[DFT-r2SCAN] trigonal Ga₃NAs₂ (P3m1): D_calc = 5.492 g/cm³, mean nearest-neighbor separation = 2.203 Å, unit-cell parameter a = 3.757 Å, c lattice constant = 9.227 Å, Ga-site bond distance averaged over the first neighbor shell = 2.287 Å
[DFT-PBEsol] hexagonal Pt₆WCr (P6̄m2) (remark: doubtful: two programs disagree under PBEsol): density of states N(E) averaged over approximately EF ± 0.2 eV = 1.069 states/eV per atom
[DD-RSH-CAM] ScCuOS (P4/nmm): calculated band-gap energy = 3.0 eV
[DFT-r2SCAN] PdNiSn4 (R-3m), on the lattice of CoNiSn4: mean nearest-neighbor separation = 2.633 Å, mean bond length between the Pd site and its 8 nearest neighbours = 2.709 Å
[DFT-HSE06] PdTe (F-43m): density of states N(E) averaged over approximately EF ± 0.2 eV = 0.649 states/eV per atom, average band velocity magnitude at EF = 9.296 10⁵ m/s, energy per atom referenced to the P63/mmc structure = 259.6 meV atom⁻¹
[r2SCAN+rVV10] triclinic C₁₃H₁₅CuN₃O₆S (P1̄): electric field gradient Vzz at Cu = -9.62 ×10²¹ V/m², Cu-site field-gradient asymmetry parameter = 0.24, magnitude of the Cu quadrupole coupling constant = 51.2 MHz, position of the highest-frequency peak in the copper NQR spectrum = 25.8 MHz, electric field gradient Vzz at S = 1.22 ×10²¹ V/m², S-site field-gradient asymmetry parameter = 0.78
[DFT-r2SCAN] Ni3ZnB2 (C2/m): V/N = 9 Å³/atom [observed: volume 9.49 Å³/atom (293 K, diffraction)]
[r2SCAN+rVV10] Rh(001) on Bi2O3(−101) (bismite structure) (remark: this method failed a lab check: a work of adhesion's change between two substrates): work of interfacial separation per unit area = 1.49 J/m^2, interfacial work of adhesion (bounded above by 2γ of the metal) = 1.49 J/m^2, equilibrium contact angle = 121 deg